- Sr2Hf7O16 in R-3: r2SCAN meta-GGA volumetric mass density 8.92 g/cm3, decomposition energy ΔE_d (compound minus competing phases) 4 meV atom⁻¹, atomization energy per atom 7.48 eV/atom
- ZnNiF5 in C2/c: r2SCAN+U (remark: elastically unstable) volumetric mass density 4.47 g/cm3
- B26Fe74 glass: r2SCAN meta-GGA (remark: a learned potential made the glass) specific mass 7.24 g/cm3
- LiMg6B2 in P-6m2: DFT (PBEsol) volumetric mass density 1.84 g/cm3, decomposition energy ΔE_d (compound minus competing phases) 26 meV atom⁻¹, total DOS at the Fermi energy 0.34 per eV per atom
- ordered Sn0.6Ge0.4 in I41/amd: r2SCAN meta-GGA volumetric mass density 5.54 g/cm3, decomposition energy ΔE_d (compound minus competing phases) 42 meV atom⁻¹, atomization energy per atom 3.47 eV/atom, total DOS at the Fermi energy 0.02 per eV per atom
- K2CN2 in C2/m: HSE06 hybrid DFT volumetric mass density 2.140 g/cm3, mean nearest-neighbour distance 1.855 Å, cell parameter a 5.797 Å, lattice parameter b 5.737 Å, cell parameter along the c axis 5.848 Å, β (conventional cell) 109.4 degrees [experiment: a = 5.762, b = 5.669, c = 5.756 Å (X-ray diffraction, on the paper's own axes)]
- Cd2AsI in I-42d: r2SCAN+rVV10 volumetric mass density 5.32 g/cm3, decomposition energy ΔE_d (compound minus competing phases) 21 meV atom⁻¹, atomization energy per atom 2.14 eV/atom
- PdNiSi in P4/nmm: r2SCAN meta-GGA volumetric mass density 8.498 g/cm3, mean nearest-neighbour distance 2.320 Å, cell parameter a 3.534 Å, cell parameter along the c axis 6.045 Å, average distance from the Pd site to its 13 nearest neighbors 2.774 Å
- B15Co75Sc10 glass: r2SCAN meta-GGA (remark: a learned potential made the glass) gravimetric density 7.557 g/cm3, formation energy -0.036 eV/atom
- amorphous Ge40S34Se26: r2SCAN+rVV10 (remark: a learned potential made the glass) specific mass 3.73 g/cm3
- Ti2VO6 in P42/mnm: r2SCAN+U volumetric mass density 4.37 g/cm3, decomposition energy ΔE_d (compound minus competing phases) 21 meV atom⁻¹
- FeWCl6 in P-31m: r2SCAN+U+rVV10 volumetric mass density 3.84 g/cm3, decomposition energy ΔE_d (compound minus competing phases) 45 meV atom⁻¹
- NbF in C2/m: r2SCAN+rVV10 volumetric mass density 6.74 g/cm3, decomposition energy ΔE_d (compound minus competing phases) 96 meV atom⁻¹, atomization energy per atom 5.86 eV/atom, total DOS at the Fermi energy 0.23 per eV per atom
- cubic Li3Bi in Fm-3m: r2SCAN+rVV10 volumetric mass density 5.13 g/cm3, atomization energy per atom 2.47 eV/atom [experiment: density 5.03 g/cm³ (X-ray density)]
- Ca7Cd25Al16As16S32 in R3m: r2SCAN+rVV10 volumetric mass density 4.31 g/cm3, decomposition energy ΔE_d (compound minus competing phases) 28 meV atom⁻¹, atomization energy per atom 3.63 eV/atom
- TiMoSnS6 in R3: r2SCAN+rVV10 volumetric mass density 4.048 g/cm3, mean nearest-neighbour distance 2.386 Å, cell parameter a 6.194 Å, cell parameter along the c axis 16.85 Å, average distance from the Mo site to its 6 nearest neighbors 2.426 Å
- amorphous Ti0.78Zr0.22O2: r2SCAN+rVV10 (remark: a learned potential made the glass) specific mass 4.30 g/cm3
- B33Fe62Ni5 glass: r2SCAN meta-GGA (remark: a learned potential made the glass) specific mass 7.13 g/cm3
- amorphous Ge25Se9Te66: r2SCAN+rVV10 (remark: a learned potential made the glass) gravimetric density 5.299 g/cm3, Young's modulus 19.649 GPa, mean coordination number 2.600, bond length averaged over all bonds 2.659 Å, formation energy 0.040 eV/atom
- Sc3Ir in Pnma: r2SCAN meta-GGA volumetric mass density 6.35 g/cm3, decomposition energy ΔE_d (compound minus competing phases) 36 meV atom⁻¹, atomization energy per atom 5.47 eV/atom, total DOS at the Fermi energy 0.59 per eV per atom
- ordered Nb0.5Ta0.5Ru2 in Amm2: r2SCAN meta-GGA volumetric mass density 12.25 g/cm3, mean nearest-neighbour distance 2.567 Å, cell parameter a 4.379 Å, lattice parameter b 3.131 Å, cell parameter along the c axis 13.40 Å, average bond length from Ta to its 8 closest atoms 2.655 Å
- amorphous Ge22Sb18Te45Se15: r2SCAN+rVV10 (remark: a learned potential made the glass) gravimetric density 5.416 g/cm3, Young's modulus 21.006 GPa, mean coordination number 2.710, bond length averaged over all bonds 2.707 Å, formation energy -0.029 eV/atom
- amorphous Ag7Ge26Se24Te43: r2SCAN+rVV10 (remark: a learned potential made the glass) specific mass 5.43 g/cm3
- C4H6O3 in P21/c: r2SCAN+rVV10 volumetric mass density 1.63 g/cm3, decomposition energy ΔE_d (compound minus competing phases) 209 meV atom⁻¹, atomization energy per atom 4.64 eV/atom